First-principles data

PET-OMAD-S (machine-learned potential) run on indium monoantimonide (InSb), at 2 GPa finished: coefficient of linear expansion at 300 K averaged over the three principal axes = 9.393 ppm/K, Grüneisen parameter at 300 K = 1.143, heat capacity Cp at 300 K = 48.60 J/(mol K), entropy at 298.15 K = 86.28 J/(mol K) [experimental value: InSb (F-43m) at ambient pressure: Grüneisen parameter = 0.56 (high-temperature value, thermal expansion), heat capacity = 49.6 J/(mol K) (300 K, listed as cv), standard entropy = 86.2 J/(mol K) (298.15 K); InSb (sphalerite, F-43m) at ambient pressure: linear thermal expansion coefficient = 4.67 10⁻⁶/K (298 K)]
harmonic phonons (r²SCAN+U, with PBEsol+U's Born charges) run on Li3V2OF7 in Cm finished: vibrational contribution to the entropy at T = 298 K from r2SCAN with a Hubbard U correction = 252 J/(mol K), min ωph(q) over cell-doubling q (r2SCAN+U, < 0 if imaginary) = 43 cm^-1, high-to-low edge ratio of the lowest vibrational band gap in r2SCAN with a Hubbard U correction (1 if no gap exists) = 1, r2SCAN+U maximum zone-center phonon frequency without the nonanalytic correction = 657 cm^-1, r2SCAN+U most negative phonon frequency (0 if no imaginary modes) = 0 cm^-1, minimum Γ-point optical phonon frequency using r2SCAN with a Hubbard U correction (imaginary modes negative) = 133 cm^-1
a learned potential, quasi-harmonic to first order, at constant pressure, on a structure that the potential relaxed and DFT didn't run on DyRhBi in F-43m finished: MLIP-predicted specific heat at constant pressure at 300 K = 74.7 J/(mol K)
PET-OMAD-S (machine-learned potential) run on chalcopyrite zinc tin diarsenide (ZnSnAs2) finished: lowest q = 0 optical phonon frequency ν_opt (minus sign if imaginary) = 58.15 cm^-1, coefficient of linear expansion at 300 K averaged over the three principal axes = 6.270 ppm/K, Grüneisen parameter at 300 K = 0.698, heat capacity Cp at 300 K = 94.92 J/(mol K), entropy at 298.15 K = 148.64 J/(mol K) [experimental value: heat capacity = 96.4 J/(mol K), standard entropy = 163.7 J/(mol K)]
PBEsol, quasi-harmonic to first order, at constant pressure, with the electrons' part, if any run on monoclinic OsRuZr4Si4 in Cm finished: isobaric heat capacity Cp at 300 K (PBEsol) = 227 J/(mol K)
a learned potential, harmonic, on a structure that the potential relaxed and DFT didn't run on tetragonal Al2Pt2Ba in I4/mmm finished: upper edge divided by lower edge of the lowest-frequency gap in the phonon spectrum computed with a machine-learning force field (1 without a gap) = 1.89, vibrational zero-point energy calculated with a machine learning force field = 29.9 meV/atom, vibrational entropy at 298 K from a machine-learning potential = 185.5 J/(mol K)
PBEsol, quasi-harmonic to first order, at constant pressure, with the electrons' part, if any run on orthorhombic Bi2PbBa2 in Immm finished: isobaric heat capacity Cp at 300 K (PBEsol) = 128.5 J/(mol K)
DFT-PBEsol run on tetragonal PtRh in P4/mmm finished: coefficient of linear expansion at 300 K averaged over the three principal axes = 7.880 ppm/K, Grüneisen parameter at 300 K = 2.392, heat capacity Cp at 300 K = 50.70 J/(mol K), entropy at 298.15 K = 70.76 J/(mol K)
DFT-PBEsol run on rock-salt lithium chloride (LiCl) in Fm-3m, at 5 GPa finished: coefficient of linear expansion at 300 K averaged over the three principal axes = 23.60 ppm/K, Grüneisen parameter at 300 K = 1.572, heat capacity Cp at 300 K = 45.60 J/(mol K), entropy at 298.15 K = 49.00 J/(mol K) [experimental value: LiCl (Fm-3m) at ambient pressure: linear thermal expansion coefficient = 44 10⁻⁶/K, Grüneisen parameter = 1.52 (298 K, thermal expansion), heat capacity = 47.99 J/(mol K) (298 K); LiCl (cubic, Fm-3m) at ambient pressure: standard entropy = 59.3 J/(mol K) (298 K)]
PBEsol, harmonic run on hexagonal SnLiF3 in P6_3mc finished: upper bound over lower bound of the lowest phononic bandgap from DFT-PBEsol (taken as 1 without a gap) = 1, PBEsol zero-point energy = 43.0 meV/atom, harmonic lattice entropy at 298 K from PBEsol phonons = 143.0 J/(mol K)
DFT-PBEsol run on tetragonal NbRb3O8 in I-42m finished: lowest q = 0 optical phonon frequency ν_opt (minus sign if imaginary) = 32.98 cm^-1, coefficient of linear expansion at 300 K averaged over the three principal axes = 37.42 ppm/K, Grüneisen parameter at 300 K = 1.719, heat capacity Cp at 300 K = 254.4 J/(mol K), entropy at 298.15 K = 343.4 J/(mol K)
DFT-PBEsol run on rutile tin(IV) oxide (SnO2) finished: lowest q = 0 optical phonon frequency ν_opt (minus sign if imaginary) = 103.2 cm^-1, coefficient of linear expansion at 300 K averaged over the three principal axes = 3.449 ppm/K, linear thermal expansion coefficient perpendicular to the c axis at 300 K = 3.158 ppm/K, linear thermal expansion coefficient parallel to the c axis at 300 K = 4.031 ppm/K, Grüneisen parameter at 300 K = 0.753, heat capacity Cp at 300 K = 56.61 J/(mol K) [experimental value: linear thermal expansion coefficient = 3.4 10⁻⁶/K (300 K, average over axes), linear thermal expansion coefficient = 4 10⁻⁶/K (rutile, in the basal plane), linear thermal expansion coefficient = 3.9 10⁻⁶/K (cassiterite, along c, 313 K), Grüneisen parameter = 0.88, heat capacity = 52.59 J/(mol K) (298.15 K, evaluated compilation)]